CaTiTeO6 (space group P312), Cr on Ti's site, in the growth that favours it most | r2SCAN with HSE06 band edges | formation energy (E_F = E_g/2) 0.08 eV
Mn2AlCr3S8 (space group R-3m), evaluated at temperature T = 300 K | r²SCAN | lattice thermal conductivity along the a axis 17 W m⁻¹ K⁻¹ | LTC along the b-axis 17 W m⁻¹ K⁻¹ | κ_L along c 15 W m⁻¹ K⁻¹
HgInPSe (space group R3m) | PET-MAD-S 1.6 (machine-learned potential) | softest optical mode frequency at q = 0 (negative if unstable) 29.92 1/cm
wurtzite aluminum nitride, indium hopping between interstitial positions, +3 charge state | r²SCAN (remark: r2SCAN's barrier changed by +0.38 eV from the smaller supercell to the larger, so it may not be converged in the cell's size; In r2SCAN a form with the displaced host atom further from the guest, or the host further rearranged, lies up to 0.3 eV below the lowest compact form; this method missed its lab check) | migration energy barrier E_m within the (0 0 1) plane 1.89 eV
Rb2AuCd (space group R3m) | the bands' velocities (r2SCAN, with PBEsol's spin-orbit correction) | ħω_p (r²SCAN) 3.77 eV
tetragonal TlSe (space group I4/mcm), on the r2SCAN+rVV10 structure | r2SCAN with spin-orbit coupling | calculated band gap 0.1 eV [lab value: band gap 0.73 eV (tetragonal, single crystal, indirect, optical absorption)]
yttrium hexaboride (space group Pm-3m) | r²SCAN | unscreened plasma energy of the conduction electrons 5.88 eV | ħω of the lowest plasmon 1.90 eV | width of the transparent window on the high-energy side of the plasmon 0.21 eV | solar absorptance at zero transmittance 42 % | T_lum (film thickness 10 nm) 79 % | mean imaginary part of the interband dielectric function from 800 to 2500 nm 1.2 [lab value: plasma energy 5.2 eV (by optical spectroscopy, on a single crystal)]
TiRhPdAg (space group Pmmm) | optPBE-vdW | softest optical mode frequency at q = 0 (negative if unstable) 79.39 1/cm
InSbSe (space group Cm) | r2SCAN+rVV10 | effective mass of electrons in the layer plane 0.30 m_e | density-of-states mass of conduction electrons 0.27 m_e | effective density of states in the conduction band at 300 K 3.5e+18 cm⁻³ | energy distance from the lowest conduction band to the next 1.13 eV | hole eff. mass 0.64 m_e | intralayer hole effective mass 1.1 m_e
SrRuO3 (space group I4/mcm), dilute Bi solute | r²SCAN (remark: it replaces Sr) | solution energy at the solubility limit 0.66 eV | change in volume on solute incorporation 1.2 Å³ per solute atom
La6MgSn2S14 (space group P3) | r²SCAN | La 5d PDOS per atom integrated over occupied states 1.7 | La 4f PDOS per atom integrated over occupied states 0.2 | normalized first moment of the occupied La 4f projected density of states about the VBM -1.37 eV | Sn 5s PDOS per atom integrated over occupied states 1.1 | normalized first moment of the occupied Sn 5s projected density of states about the VBM -8.33 eV | Sn 5p PDOS per atom integrated over occupied states 2.0
C3H6N10O (space group P21/c) | HSE | calculated minimum direct energy gap 2.22 eV | bandgap calculated with spin–orbit coupling (SOC) 2.14 eV
NbSi (space group P213) | r²SCAN | imaginary part of the interband dielectric function at 3 eV 14 | imaginary part of the interband dielectric function at 5 eV 11
Pt2Cu3 (space group C2/m) | r²SCAN | mean Bader basin volume V_Bader of Pt 17.1 Å^3 | mean Bader basin volume V_Bader of Cu 10.6 Å^3
ordered ZnSn0.5Si0.5As2(101) (space group I-4), top layer a half-occupied layer of Zn, then As, from the bulk band edges | r²SCAN | surface IP 5.0 eV
MnV5O12 (space group C2) | r2SCAN+U | Mn-site V_zz 2.69 ×10²¹ V/m² | electric field gradient asymmetry η at the manganese nucleus 0.95 | magnitude of C_Q(Mn) 21.4 MHz | highest Mn NQR frequency 5.71 MHz
NbNiCu (space group P6/mmm) | r²SCAN | resistivity × MFP, worst axis 8.74 ×10⁻¹⁶ Ω m²
Y7PdS5 (space group Cmcm) | r²SCAN | Y 4d projected DOS at the Fermi level (states/eV per Y atom) 0.65 | Pd 4d projected DOS at the Fermi level (states/eV per Pd atom) 0.16 | S 3p projected DOS at the Fermi level (states/eV per S atom) 0.068
Sr2FeCuSn4 (space group Amm2) | r²SCAN (remark: metallic, and in good metals electrons carry most of the heat) | Pugh's ductility index (B/G) 1.84 | speed of sound (longitudinal) 3.84 km/s | transverse sound velocity 2.16 km/s | Debye velocity 2.40 km/s | Debye temperature θ_D 242 K | lower limit of lattice thermal conductivity 0.52 W m⁻¹ K⁻¹
YbFe2Ge2(100) (space group I4/mmm), 3.9 Å slab | GGA-PBEsol | work function Φ 4.2 eV
CaLaPt4Sn2 (space group P-6m2) | r²SCAN | Ca-site V_zz -1.51 ×10²¹ V/m² | electric field gradient asymmetry η at the calcium nucleus 0.00 | magnitude of C_Q(Ca) 1.49 MHz | highest Ca NQR frequency 0.319 MHz | La-site V_zz -8.25 ×10²¹ V/m² | electric field gradient asymmetry η at the lanthanum nucleus 0.00
neodymium oxybromide (space group P4/nmm) | HSE | electronic contribution to the dielectric constant 3.94 | refractive index 1.99 | birefringence magnitude 0.122 | optical reflectivity at photon energies below E_g 0.109 | α_el 7.80 Å³ per formula unit
Ni2AlO4 (space group I41/amd), zinc replacing aluminum (Zn_Al), 1 of 4 replaced | mBEEF | electronic DOS in a window of about ±0.4 eV centered on the Fermi energy 0.361 states/eV per atom | spin polarization near the Fermi level 99.54 % | total spin moment per cell 11 Bohr magnetons | highest spin magnetic moment among all atomic sites 1.321 Bohr magnetons
film of AgGaSe2(101) [I-42d] on AgInS2(101) [I-42d] | r2SCAN+rVV10 | ideal work of adhesion 1.09 J m⁻² | shortest cross-interface distance d_min 2.53 angstrom | interfacial dipole -0.31 eV
LaCrGa3 (space group Pm-3m) | SCAN | largest atom-resolved magnetic moment 1.14 Bohr magnetons | saturation magnetization 0.12 T | unsigned degree of spin polarisation at E_F 16 % | energy change from FM to the most stable non-FM ordering 25 meV per magnetic atom
film of BaCu2S2(100) [Pnma] on CaSe(100) [Fm-3m] | r2SCAN+rVV10 | ideal work of separation (W_sep) 0.959 J m⁻² | shortest film–substrate distance 2.33 angstrom | interfacial dipole 0.899 eV
Sr4V2O4(Se2O5)(SeO3)4 (space group Fdd2) | r2SCAN shifted to the HSE06 gap | photon energy hν at the 1 per micron onset of direct absorption 4.18 eV | calculated absorption edge offset above E_g 0.03 eV | photon energy hν at the 10 per micron onset of direct absorption 4.65 eV | direct absorption coefficient at 589 nm 0.00 per μm | ideal solar cell efficiency for a 0.5 μm thick absorber with direct absorption only 0.0 %
film of Y5Ge3(0001) [P63/mcm] on CdSe(10-10) [P63mc] | r2SCAN+rVV10 (remark: this method failed a lab check: work of separation) | ideal work of separation (W_sep) 1.88 J m⁻²
Ag2SnSeS2 (space group Cmc21) | r2SCAN + SOC (remark: The undoped crystal's own electrons and holes change the coefficient by 10 μV/K or more up to 10¹⁹ per cm³ at 600 K and up to 10²⁰ at 900 K, and the second set's often at heavier doping and lower temperature too. Those values, of which some even have their sign reversed, hang on the gap, and on giving electrons and holes the same relaxation time. r2SCAN usually makes a gap too narrow. HSE06 gives these bands a gap of 1.04 eV) | undoped conductivity σ along lattice vector c divided by scattering time τ at 300 K 0.00052 ×10¹⁸ per Ω m s | undoped conductivity σ along lattice vector c divided by scattering time τ at 600 K 0.11 ×10¹⁸ per Ω m s | undoped conductivity σ along lattice vector c divided by scattering time τ at 900 K 0.78 ×10¹⁸ per Ω m s
TaPd5Zn (space group P4/mmm) | r²SCAN | imaginary part of the interband dielectric function at 0.5 eV 8.3 | imaginary part of the interband dielectric function at 0.75 eV 7.6 | imaginary part of the interband dielectric function at 1 eV 7.6 | imaginary part of the interband dielectric function at 1.25 eV 14 | imaginary part of the interband dielectric function at 1.5 eV 18 | imaginary part of the interband dielectric function at 2 eV 36
FeRhAs (space group P21/m) | r²SCAN | cell volume per atom 14 Å3/atom
LaInOSe2 (space group Aem2), neutral selenium-site vacancy (V_Se), Wyckoff position 4c at (0.21, 0.25, 0.5), Se-rich limit | r²SCAN | defect formation enthalpy ΔH_f 1.5 eV